{"compound": "Ba3Te2S", "space_group": "Immm, no. 71", "method": "hybrid DFT (HSE06)", "calculated band gap [eV]": 2.30}
{"compound": "orthorhombic perovskite gadolinium orthogallate", "method": "DFT (r2SCAN)", "gadolinium 5d occupation number per atom": 1.2, "DOS-weighted average of E − E_VBM over occupied Gd 5d states [eV]": -2.28, "gadolinium 4f occupation number per atom": 7.1, "DOS-weighted average of E − E_VBM over occupied Gd 4f states [eV]": -2.06, "gallium 4s occupation number per atom": 0.5, "DOS-weighted average of E − E_VBM over occupied Ga 4s states [eV]": -5.66}
{"compound": "Fr2ZnGe", "space_group": "Cmcm, no. 63", "method": "hybrid DFT (HSE06)", "calculated band gap [eV]": 0.36}
{"compound": "Ba7Ir6O19", "space_group": "C2/m, no. 12", "method": "DFT (r2SCAN)", "bulk modulus B_0 [GPa]": 112}
{"compound": "Ti2IrSe6", "space_group": "C2/m, no. 12", "method": "r2SCAN+rVV10", "Fermi-level density of states g(E_F) in the presence of SOC [per eV per atom]": 0.24}
{"compound": "C5H6N6S4", "space_group": "P-1, no. 2", "method": "r2SCAN+rVV10", "atomic volume [Å³/atom]": 11.7, "measured": "volume 12.37 Å³/atom (298 K, diffraction)"}
{"compound": "Bi3(TeO6)(BO3)", "space_group": "P63, no. 173", "system": "O self-interstitial (O(i))", "method": "hybrid DFT (HSE06)", "(2+/0) CTL above the VBM [eV]": 0.66, "(2+/0) CTL below the CBM [eV]": 3.37, "(0/2-) CTL above the VBM [eV]": 1.89, "(0/2-) CTL below the CBM [eV]": 2.14}
{"compound": "Ta3Nb4", "space_group": "I4/mmm, no. 139", "system": "+1.5% biaxial strain in the (110) plane, other dimensions held", "method": "PET-OMat-S (machine-learned potential)", "total energy per atom referenced to zero strain [meV/atom]": 8.750, "mean biaxial stress (tension positive) [GPa]": 5.009}
{"compound": "BiMgFe2O6", "space_group": "R3", "method": "r2SCAN+U", "m(Bi) [μ_B]": 0.09}
{"compound": "ScCoRhGa", "space_group": "F-43m, no. 216", "method": "DFT (r2SCAN)", "remark": "metallic, and in good metals electrons carry most of the heat", "bulk/shear modulus ratio": 1.95, "longitudinal elastic wave velocity (v_l) [km/s]": 5.47, "transverse sound velocity [km/s]": 3.02, "Debye velocity [km/s]": 3.36, "Debye characteristic temperature [K]": 414, "minimal lattice thermal conductivity (k_min) [W/(m K)]": 1.1}
{"compound": "RbCuGaSb2O8", "space_group": "P42/m, no. 84", "method": "DFT (r2SCAN)", "atomic volume [Å³/atom]": 12.6}
{"compound": "ZrTa4Mn5(10-14)", "space_group": "R-3m, no. 166", "system": "no spin", "method": "DFT (r2SCAN)", "surface energy σ [J/m^2]": 3.32}
{"compound": "Sr2Zr3O8", "space_group": "C2/m, no. 12", "system": "Sr vacancy (VSr), in the growth that favours it most", "method": "r2SCAN with HSE06 band edges", "E_form at the VBM (q = +3) [eV]": 1.16, "E_form at the VBM (q = +1) [eV]": 3.99, "E_form at the VBM (q = 0) [eV]": 5.29, "E_form at the VBM (q = -1) [eV]": 6.00, "E_form at the VBM (q = -2) [eV]": 7.54}
{"compound": "NiMoO4", "space_group": "P21/c", "method": "r2SCAN+U", "bulk modulus B_0 [GPa]": 90}
{"compound": "SrAg2PuF8", "space_group": "Pmmm, no. 47", "method": "DFT (r2SCAN)", "net magnetization [μB per atom]": 0.00}
{"compound": "chalcopyrite BeSiAs2", "method": "r2SCANh", "net magnetization [μB per atom]": 0.00}
{"compound": "Ag5Pb2O6", "space_group": "P-31m", "method": "DFT (r2SCAN)", "remark": "metallic, and in good metals electrons carry most of the heat", "carrier thermal conductivity at room temperature according to the Wiedemann–Franz law [W/(m K)]": 15, "bulk/shear modulus ratio": 5.85, "longitudinal elastic wave velocity (v_l) [km/s]": 3.86, "transverse sound velocity [km/s]": 1.44, "Debye velocity [km/s]": 1.64, "Debye characteristic temperature [K]": 196, "minimal lattice thermal conductivity (k_min) [W/(m K)]": 0.61, "measured": "Debye temperature 186 K (hexagonal layered, Kagome silver layers, single crystal, calorimetric, specific heat)"}
{"compound": "ZrRh3Al2", "space_group": "P4/mmm, no. 123", "method": "DFT (r2SCAN)", "mean net atomic charge of Zr from Bader analysis [e]": 1.51, "mean net atomic charge of Rh from Bader analysis [e]": -1.85, "mean net atomic charge of Al from Bader analysis [e]": 2.02}
{"compound": "Hg2ZnSSe2", "space_group": "Imm2, no. 44", "method": "DFT (r2SCAN)", "remark": "without LO-TO splitting", "ω_max(Γ) [cm⁻¹]": 259}
{"compound": "Zr3TiBi2", "space_group": "Immm, no. 71", "method": "DFT (r2SCAN)", "V_zz(Ti) [×10²¹ V/m²]": -4.67, "η of the EFG at Ti": 0.04, "magnitude of the Ti quadrupole coupling constant [MHz]": 27.9, "highest zero-field quadrupole resonance frequency of the Ti nuclei [MHz]": 5.97, "V_zz(Bi) [×10²¹ V/m²]": 0.52, "η of the EFG at Bi": 0.65}
{"compound": "NbVS4", "space_group": "Cmm2, no. 35", "method": "r2SCAN+rVV10 shifted to the HSE06 gap", "refractive index along the a axis at 589 nm": 3.46, "real part of the refractive index for E ∥ b at 589 nm": 2.65, "RI at 589 nm (along c)": 3.15}
{"compound": "orthorhombic MgSiN2", "space_group": "Pna21", "system": "C on N's site, site 4a at 0.11 0.16 0.42", "method": "hybrid DFT (HSE06)", "(+/0) CTL above the VBM [eV]": 0.72, "(+/0) CTL below the CBM [eV]": 4.81, "(0/-) CTL above the VBM [eV]": 1.94, "(0/-) CTL below the CBM [eV]": 3.59}
{"compound": "Ta3Nb2Ag", "space_group": "P4/mmm, no. 123", "method": "DFT (r2SCAN)", "product of resistivity and electron mean free path along the c direction [10⁻¹⁶ Ω m²]": 15.76}
{"compound": "LiPb2IrO6", "space_group": "R3, no. 146", "method": "DFT (r2SCAN)", "m(Ir) [μ_B]": 0.29}
{"compound": "ScTa6C3S6", "space_group": "C2/m", "method": "DFT (r2SCAN)", "free-carrier plasma frequency [eV]": 3.78, "root mean square (RMS) electron velocity on the Fermi surface [×10⁵ m/s]": 6.16, "product of resistivity and mean free path [×10⁻¹⁶ Ω m²]": 22.4, "lowest plasma frequency ω_p [eV]": 1.18, "maximum plasma frequency [eV]": 4.59, "resistivity–mean free path product along the best axis [×10⁻¹⁶ Ω m²]": 15.5}
{"compound": "KAuGe", "space_group": "P213", "method": "DFT (r2SCAN)", "bulk modulus B_0 [GPa]": 41}
{"compound": "Pd7Ge2Sb", "space_group": "I4/mmm, no. 139", "method": "DFT (r2SCAN)", "palladium 4d occupation number per atom": 9.3, "occupied Pd 4d band center relative to the Fermi level [eV]": -3.34, "germanium 4s occupation number per atom": 1.4, "occupied Ge 4s band center relative to the Fermi level [eV]": -9.64, "germanium 4p occupation number per atom": 2.7, "occupied Ge 4p band center relative to the Fermi level [eV]": -4.35}
{"compound": "TiIrAu", "space_group": "C2/m", "system": "(100) surface, 4.4 Å film", "method": "r2SCAN+SOC", "remark": "doubtful", "D(E) averaged from about 0.2 eV below to about 0.2 eV above E_F [states/eV per atom]": 0.595}
{"compound": "CaZn", "space_group": "Cmcm", "method": "SevenNet-l3i5 (machine-learned potential)", "formation energy [eV atom⁻¹]": -0.25}
{"compound": "ZrWAl", "space_group": "R-3m", "method": "DFT (r2SCAN)", "(ρλ)_max (worst transport axis) [×10⁻¹⁶ Ω m²]": 35.2, "transport spin polarization [%]": 15}
{"compound": "Ruddlesden-Popper barium orthostannate", "space_group": "I4/mmm, no. 139", "method": "hybrid DFT (HSE06)", "calculated band gap [eV]": 4.36}
{"compound": "B3Al5Sb7As", "space_group": "R3m, no. 160", "method": "mBEEF", "remark": "doubtful: it includes the strain energy of another functional's geometry", "formation energy [eV atom⁻¹]": 0.07}